formula; space group; case; experimental value; functional; remark; result
Fm-3m KCl(100) on P63mc GaN(10-10); -; -; -; r²SCAN+rVV10 with HSE06 band edges; -; "valence offset (film less substrate) -2.31 eV; conduction offset (film less substrate) 1.08 eV"
Ca₂RbCs₃F₉; P3̄m1, No. 164; -; -; r²SCAN; -; "field gradient Vzz (Rb) 1.39 ×10²¹ V/m²; field gradient's asymmetry (Rb) 0.00; quadrupole coupling size (Rb) 4.50 MHz; highest NQR line (Rb) 2.25 MHz; field gradient Vzz (Ca) -0.20 ×10²¹ V/m²; field gradient's asymmetry (Ca) 0.00"
zinc-blende GaAs; -; complex of a H interstitial defect and a H interstitial defect; -; HSE06; -; binding energy (positive if they attract) (H_i(-1) + H_i(+1) → H_i–H_i(0)) 2.25 eV
Ga₃AgBa; I4mm, No. 107; -; -; r²SCAN; -; bulk modulus 54 GPa
Ba4RhO6; R-3c; (10-11) surface, ending in half a plane of Ba over 2 O, from the bulk band edges; -; HSE06; The ionisation energy lies outside the usual range, so it may be wrong; surface electron affinity 3.28 eV
Pnma GdAlO3(001) on Pnma YFeO3(100), fit 2; -; -; -; r²SCAN+rVV10; -; "work of separation 3.28 J/m²; shortest distance across 1.89 Å; interface dipole -0.0901 eV"
B₀.₆Y₀.₄O₁.₂₉N₀.₁₄ deposited on Si₃Ge; -; -; -; dielectric-dependent PBE0; "a learned potential made the glass; this method failed its lab check"; calculated insulator gap 6.860 eV
CoPtSi; P4/nmm, No. 129; -; -; PBEsol; -; "lowest optical phonon at the zone centre (negative if imaginary) 87.98 cm⁻¹; resistivity from phonons at 300 K (in the basal plane) 25.40 μΩ cm; resistivity from phonons at 300 K (along c) 20.78 μΩ cm; electron-phonon coupling constant λ 0.272; electrons' mean free path at 300 K 4.855 nm"
Mo₂W₃V₂; C2/m, No. 12; -; -; r²SCAN; -; "nearest neighbours (V–Mo) 2.66 Å; nearest neighbours (W–Mo) 2.66 Å; nearest neighbours (V–W) 2.68 Å"
BaSi2; P4332; -; BaSi2 (Pnma): band gap 1.24 eV (diffuse reflectance); r²SCAN; -; r2SCAN gap without the coupling 0.18 eV
Fe(110)/baddeleyite-type HfO₂(111) interface; -; -; -; r²SCAN+rVV10 with HSE06 band edges; -; electron barrier 1.61 eV
GaPt₆Ba₂Ge; R3̄m, No. 166; -; -; r²SCAN; -; "interband ε2 (3 eV) 12; interband ε2 (5 eV) 5.4"
LaPdCu; C2/m; -; -; r²SCAN; -; "reflectance (450 nm) 48 %; reflectance (550 nm) 50 %; reflectance (633 nm) 47 %; reflectance (650 nm) 47 %"
Al₅Rh; I4/mcm, No. 140; -; -; r²SCAN; -; "plasma frequency 3.07 eV; rms Fermi velocity 4.50 ×10⁵ m/s; resistivity times mean free path 25.4 ×10⁻¹⁶ Ω m²; lowest plasma frequency 2.86 eV; highest plasma frequency 3.17 eV; resistivity times mean free path along best axis 24.2 ×10⁻¹⁶ Ω m²"
NbZnO₃F; C2/m, No. 12; -; -; r²SCAN; -; "mean phonon frequency (Zn) 183 cm-1; mean phonon frequency (Nb) 272 cm-1; mean phonon frequency (O) 439 cm-1; mean phonon frequency (F) 290 cm-1"
ZrMg₆O₈; Fm3̄m, No. 225; native Zr interstitial; -; DD-RSH-CAM; "further charges may be stable; The perfect crystal gains by a distortion that a defect or a carrier set off in another calculation, so it is probably unstable at 0 K, and these numbers are for the undistorted form"; "transition level above valence band (+4/+3) 5.49 eV; transition level below conduction band (+4/+3) 2.64 eV; transition level above valence band (+3/+2) 6.39 eV; transition level below conduction band (+3/+2) 1.74 eV; transition level above valence band (+2/+1) 7.15 eV; transition level below conduction band (+2/+1) 0.98 eV"